We ran PET-OMAD-S (machine-learned potential) on Al2SbAs (space group P-4m2) and found that its volume per atom is 25.9 Å³/atom. When arsenic trioxide (space group P321) is calculated with HSE06+D3, the volume per atom is 17.7 Å³/atom. When As2O3 (P21/c) is measured, the volume is 15.41 Å³/atom (diffraction).